DFT results

When HfZrN₂Se (space group P-6m2, No. 187) (temperature: 300) is calculated with Boltzmann equation in r2SCAN, the lattice thermal conductivity (κ_xx + κ_yy + κ_zz)/3 at room temperature (r2SCAN, BTE) is 12.50 W m⁻¹ K⁻¹, the lowest directional κ_L at room temperature (r2SCAN) is 3.54 W m⁻¹ K⁻¹, the ratio of the largest to the smallest principal lattice thermal conductivity at room temperature calculated with r2SCAN is 4.8, the mean phonon Γ/ω (r2SCAN, 300 K) is 0.7 % and the wave-like tunneling fraction of the lattice thermal conductivity at room temperature from the Boltzmann transport equation with r2SCAN is 1 %.
When LiBeN (space group R3m, No. 160) is calculated with r2SCAN+rVV10, the energy relative to the most stable decomposition products is 33 meV atom⁻¹.
We ran r2SCAN on KCdGeAs₂ (space group P-1, No. 2) and found that its electronic dielectric permittivity ε_el (r2SCAN meta-GGA) is 9.01.
Experiment gives unstrained InSb (zincblende, F-43m) a highest zone-centre phonon of 179.6 cm⁻¹ (300 K, polarized micro-Raman). We ran PBE on InSb (space group F-43m, No. 216) (lattice fixed to that of GaSb) (remark: without LO-TO splitting) and found that its ω_max(Γ) is 213 cm^-1.
When MgZnO₂ (space group P4/mmm, No. 123) is calculated with PBEsol, the lattice parameter a is 3.003 Å, the c-axis length is 4.238 Å, the volumetric mass density is 5.288 g/cm^3, the average nearest-neighbor distance is 2.119 Å, the shortest bond length from Mg to its first coordination sphere is 2.119 Å and the longest Mg bond length in the first coordination shell is 2.123 Å.
As measured, BAs (zincblende, F-43m) has a thermal conductivity of 1000 W/(m K) (single crystal, grown by CVT with NH4I). As measured, unstrained BAs (F-43m) has a thermal conductivity of 1500 W/(m K) (295 K, nanosecond TDTR). We ran PBEsol on cubic BAs (space group F-43m, No. 216) (+3% (001) biaxial strain) and found that its min. optical phonon freq. at Γ (imag. as negative) is 661.4 cm^-1, its mean κ_lat (T = 300 K) is 1037 W m⁻¹ K⁻¹, its phonon thermal conductivity perpendicular to the c-axis at room temperature is 1055 W m⁻¹ K⁻¹, its lattice thermal conductivity in the c direction at room temperature is 1002 W m⁻¹ K⁻¹ and its isotopically pure lattice thermal conductivity κ_pure at room temperature, averaged over x, y and z is 1176 W m⁻¹ K⁻¹.
We ran r2SCAN+rVV10 on SrCuInS3 (space group Cmcm) and found that its formation energy per atom is -1.19 eV per atom.
When Mg₂PdSi (space group F-43m, No. 216) is calculated with r2SCAN, the fraction of incident solar radiation absorbed by a flat surface is 47 %, the plasmonic quality factor −ε_1/ε_2 at 633 nm is 0.00, the reflectance at 633 nm is 52 %, the visible light transmission (VLT) at 10 nm film thickness is 17 %, the ΔR between polarizations at 633 nm is 0 points and the average interband ε_2 from 800 to 2500 nm is 21.8.